Benchmark for olivine Mg2SiO4

Static dielectric constant
- calculated, r2SCAN+U: 6.9
- calculated, HSE: 7.1
- calculated, r2SCAN0: 6.6
- calculated, GGA-PBEsol: 7.094
- calculated, r2SCANh: 6.8
- calculated, r²SCAN: 6.8
- experiment: 6 (ceramic, at 1 MHz, bulk density 2.8 g/cm3)
- experiment: 6.2 (forsterite, 298 K)
- experiment: 6.22 (forsterite, 298 K, at 1 MHz)

Transverse speed of sound
- calculated, r²SCAN: 5.09 km/s
- experiment: 4.992 km/s (α (olivine), polycrystal, 298 K, ultrasonic interferometry)
- experiment: 4.94 km/s (olivine structure, polycrystal, bulk density 3.164 g/cm3)
- experiment: 5.02 km/s (forsterite (olivine))

Debye temperature
- calculated, r²SCAN: 772 K
- experiment: 768 K (olivine, single crystal, calorimetric, low-temperature heat capacity)
- experiment: 760 K (298 K, from elastic constants, sound velocities)
- experiment: 766 K (forsterite, from elastic constants, low-temperature limit)
- experiment: 757 K (forsterite, from elastic constants, from room-temperature mean sound velocity)

Shear modulus
- calculated, r2SCANh: 85.7 GPa
- calculated, GGA-PBE: 73.1 GPa
- calculated, optB88-vdW: 78.9 GPa
- calculated, LDA: 83.5 GPa
- calculated, r²SCAN: 84 GPa
- calculated, B3LYP: 77.6 GPa
- calculated, PBE0: 81.4 GPa
- calculated, GGA-PBEsol: 77 GPa
- calculated, optB86b-vdW: 78.8 GPa
- calculated, vdW-DF3-opt2: 79 GPa
- calculated, HSE: 81.3 GPa
- calculated, r2SCAN0: 88.3 GPa
- calculated, vdW-DF-cx: 77.6 GPa
- calculated, revTPSS: 78.7 GPa
- experiment: 81.3 GPa (olivine, 300 K)
- experiment: 81 GPa (olivine, 298 K)

Heat capacity at 300 K
- calculated, r2SCAN, quasi-harmonic to first order, at constant pressure, with the electrons' part, if any: 119 J/(K mol Mg2SiO4)
- calculated, r²SCAN: 119 J/(K mol Mg2SiO4)
- experiment: 117.9 J/(mol K) (heat capacity, forsterite, 300 K)
- experiment: 28.24 cal/(mol K) (heat capacity)

Density
- calculated, GGA-PBEsol: 3.219 g/cm³
- calculated, r2SCAN+rVV10: 3.26 g/cm³
- calculated, HSEsol: 3.29 g/cm³
- calculated, r2SCANh: 3.25 g/cm³
- calculated, derived from the RPA on the volume (on r2SCAN's orbitals): 3.235 g/cm³
- calculated, r2SCAN+U: 3.23 g/cm³
- calculated, r2SCAN0: 3.29 g/cm³
- calculated, HSE: 3.23 g/cm³
- calculated, r²SCAN: 3.23 g/cm³
- experiment: 3.21 g/cm³ (orthorhombic, 298 K)
- experiment: 3.2 g/cm³ (forsterite, specific gravity)
- experiment: 3.217 g/cm³ (olivine)
- experiment: 3.222 g/cm³ (300 K)